{"compound": "CuHg2GaSe4", "space_group": "I-42m, No. 121", "method": "SevenNet-0 (machine-learned potential)", "elastic stiffness coefficient c44 [GPa]": 19.93, "isotropic Poisson ratio (VRH)": 0.365, "polycrystalline longitudinal sound velocity [km s⁻¹]": 3.207, "transverse sound velocity vt of the polycrystalline aggregate [km s⁻¹]": 1.478, "elastic Debye temperature θD [K]": 166.3}
{"compound": "NaAgYInI6", "space_group": "R3, No. 146", "system": "biaxially strained by -2% in the (0001) plane", "method": "PET-MAD-S 1.6 (machine-learned potential)", "V/N [A^3/atom]": 38.8}
{"compound": "MgCo2Zn3SnSi", "space_group": "P3m1", "system": "1 + 1 superlattice", "method": "MACE-MPA-0 (machine-learned potential)", "modulus of rigidity (Hill average) [GPa]": 53.64, "E_VRH [GPa]": 139.8, "elastic stiffness coefficient c11 [GPa]": 218.8, "elastic stiffness coefficient c12 [GPa]": 124.4, "elastic stiffness coefficient c13 [GPa]": 56.50, "elastic stiffness coefficient c33 [GPa]": 177.8}
{"compound": "anatase HfO2", "space_group": "I41/amd", "method": "DFT (PBEsol)", "remark": "without LO-TO splitting", "highest Γ-point phonon frequency [cm⁻¹]": 646, "measured": "HfO2 (P21/c): highest zone-centre phonon 773 cm⁻¹ (Raman scattering)"}
{"compound": "TiAuTl", "space_group": "F-43m, No. 216", "method": "r2SCAN meta-GGA", "theoretical density [g/cm^3]": 11.62, "ΔE vs. competing phases [meV atom⁻¹]": 221, "cohesive energy [eV per atom]": 3.49}
{"compound": "cubic KY3F10", "method": "r2SCAN meta-GGA", "remark": "without LO-TO splitting", "highest Γ-point phonon frequency [cm⁻¹]": 500}
{"compound": "HgGa2TeSe3", "space_group": "P1, No. 1", "method": "r2SCAN+rVV10", "V/N [A^3/atom]": 27.1}
{"compound": "TaVFe4", "space_group": "F-43m, No. 216", "method": "r2SCAN meta-GGA", "DOS(EF) (with SOC) [per eV per atom]": 0.91, "cohesion energy calculated with SO coupling [eV per atom]": 5.11}
{"compound": "Zn3Ga2Sn2SiN8", "space_group": "Pc", "method": "r2SCAN meta-GGA", "theoretical density [g/cm^3]": 6.13, "ΔE vs. competing phases [meV atom⁻¹]": 18, "cohesive energy [eV per atom]": 4.16}
{"compound": "NaInPo2", "space_group": "I4/mcm, No. 140", "method": "r2SCAN+rVV10", "shortest In–Po distance [Å]": 2.92, "shortest Na–Po distance [Å]": 3.59}
{"compound": "Cs2IrCl4F2", "space_group": "C2/m, No. 12", "method": "r2SCAN+rVV10", "energy above the ground-state hull [meV atom⁻¹]": 40, "cohesive energy [eV per atom]": 3.62, "theoretical density [g/cm^3]": 4.59, "SOC-corrected formation energy [eV per atom]": -1.839}
{"compound": "Mg8IrCu2", "space_group": "C2/m, No. 12", "method": "r2SCAN meta-GGA", "EFG Vzz (Cu) [×10²¹ V/m²]": 1.65, "η of the EFG at Cu": 0.72, "modulus of the copper nuclear quadrupole coupling e²Qq/h [MHz]": 8.78, "highest zero-field quadrupole resonance frequency of the Cu nuclei [MHz]": 4.75}
{"compound": "Be8BCl3F16", "space_group": "Imm2, No. 44", "method": "r2SCAN meta-GGA", "theoretical density [g/cm^3]": 2.06, "ΔE vs. competing phases [meV atom⁻¹]": 18, "cohesive energy [eV per atom]": 5.09}
{"compound": "BaGeF", "space_group": "R-3m, No. 166", "method": "r2SCAN meta-GGA", "plasma energy [eV]": 0.52, "root mean square (RMS) electron velocity on the Fermi surface [×10⁵ m/s]": 2.82, "λ × ρ0 [×10⁻¹⁶ Ω m²]": 683, "plasma frequency along the direction where it is lowest [eV]": 0.20, "maximum plasma frequency [eV]": 0.62, "resistivity–mean free path product along the best axis [×10⁻¹⁶ Ω m²]": 530}
{"compound": "Pb3BiRhIr3O14", "space_group": "R-3m", "system": "neutral O vacancy, O-rich", "method": "r2SCAN meta-GGA", "formation energy [eV]": 0.37}
{"compound": "BaSrAl", "space_group": "Cmcm, No. 63", "method": "r2SCAN meta-GGA", "plasma energy [eV]": 1.86, "root mean square (RMS) electron velocity on the Fermi surface [×10⁵ m/s]": 2.53, "λ × ρ0 [×10⁻¹⁶ Ω m²]": 40.8, "plasma frequency along the direction where it is lowest [eV]": 1.25, "maximum plasma frequency [eV]": 2.48, "resistivity–mean free path product along the best axis [×10⁻¹⁶ Ω m²]": 24.6}
{"compound": "LaBeH5", "space_group": "Imm2, No. 44", "method": "r2SCAN meta-GGA", "plasma energy [eV]": 1.15, "root mean square (RMS) electron velocity on the Fermi surface [×10⁵ m/s]": 3.20, "λ × ρ0 [×10⁻¹⁶ Ω m²]": 144, "plasma frequency along the direction where it is lowest [eV]": 1.04, "maximum plasma frequency [eV]": 1.29, "resistivity–mean free path product along the best axis [×10⁻¹⁶ Ω m²]": 97.9}
{"compound": "Nb4Rh4Sn3Sb", "space_group": "P-43m", "system": "+1% biaxial strain in the (111) plane", "method": "r2SCAN meta-GGA", "wavenumber of the lowest-lying optical phonon at the Brillouin zone centre (negative if imaginary) [cm⁻¹]": 70.58}
{"compound": "SnSi2", "space_group": "P6422, No. 181", "method": "DFT (PBEsol)", "spectral reflectance at 589 nm [%]": 86.12, "refractive index n (λ = 589 nm)": 1.817, "589 nm extinction coefficient": 6.664, "refractive index n (λ = 193 nm)": 0.267}
{"compound": "Cu2In", "space_group": "Cmcm, No. 63", "system": "biaxially strained by +0.5% in the (001) plane", "method": "DFT (PBEsol)", "V/N [A^3/atom]": 14.8}
{"compound": "AcNpO5", "space_group": "Immm, No. 71", "method": "r2SCAN meta-GGA", "mean atoms-in-molecules (AIM) charge on Ac [e]": 2.40, "mean atoms-in-molecules (AIM) charge on Np [e]": 2.97, "mean atoms-in-molecules (AIM) charge on O [e]": -1.07}
{"compound": "ordered Mg0.2Hg0.8S", "space_group": "I-4m2, No. 119", "method": "r2SCAN+rVV10", "energy above the ground-state hull [meV atom⁻¹]": 50, "cohesive energy [eV per atom]": 2.50, "theoretical density [g/cm^3]": 6.57, "SOC-corrected formation energy [eV per atom]": -0.493}
{"compound": "FeCo3Au3", "space_group": "Cm, No. 8", "method": "MACE-MPA-0 (machine-learned potential)", "modulus of rigidity (Hill average) [GPa]": 43.24, "E_VRH [GPa]": 117.6, "isotropic Poisson ratio (VRH)": 0.360, "polycrystalline longitudinal sound velocity [km s⁻¹]": 3.821, "transverse sound velocity vt of the polycrystalline aggregate [km s⁻¹]": 1.788, "elastic Debye temperature θD [K]": 246.1}
{"compound": "La2Al2GeS8", "space_group": "Cmc21, No. 36", "method": "r2SCAN meta-GGA", "energy above the ground-state hull [meV atom⁻¹]": 0.0, "cohesive energy [eV per atom]": 4.85, "theoretical density [g/cm^3]": 3.70}
{"compound": "W5Mo3", "space_group": "P4/mmm", "method": "r2SCAN meta-GGA", "remark": "metallic, and in good metals electrons carry most of the heat", "electronic part of the thermal conductivity at room temperature derived from the electrical resistivity via the W–F law [W/m-K]": 130, "bulk-to-shear modulus ratio": 2.03, "speed of sound (longitudinal) [km s⁻¹]": 5.63, "shear-wave speed cs [km s⁻¹]": 3.07, "mean sound velocity vm [km s⁻¹]": 3.43, "θD [K]": 407, "minimum lattice thermal conductivity κ_min [W/m-K]": 1.0}
{"compound": "monoclinic In2Ge2O7", "system": "neutral In vacancy, In-rich chemical potentials", "method": "r2SCAN meta-GGA", "formation energy [eV]": 9.84}
{"compound": "C18H12P4", "space_group": "P-1, No. 2", "method": "HSE06+D3(BJ)", "electron band mass [m₀]": 1.09}
{"compound": "Ca3MnO4", "space_group": "C2/m, No. 12", "method": "r2SCAN+U", "elastic modulus c44 [GPa]": 77.1, "elastic modulus c55 [GPa]": 76.2, "elastic modulus c66 [GPa]": 67.5, "elastic modulus c15 [GPa]": 0.5, "elastic modulus c25 [GPa]": 4.1, "elastic modulus c35 [GPa]": -3.9}
{"compound": "ordered TiGe0.5Si1.5", "space_group": "Pmmn, No. 59", "system": "at a temperature of 300 K", "method": "r2SCAN meta-GGA", "median vg (heat carriers, lowest-κ direction) [km s⁻¹]": 3.2, "median τph (heat carriers, lowest-κ direction) [ps]": 23}
{"compound": "WOs2Ga", "space_group": "P4/mmm", "method": "MACE-MPA-0 (machine-learned potential)", "V/N [A^3/atom]": 14.5}
{"compound": "Mg4Mn5Te3O18", "space_group": "P-1, No. 2", "system": "(001)-oriented surface", "method": "r2SCAN meta-GGA", "E_surf [J m-2]": 0.89}
{"compound": "C8H12I2N4Se2", "space_group": "P-1", "method": "r2SCAN+rVV10", "E(VB) − E(VB−1) [eV]": 0.04}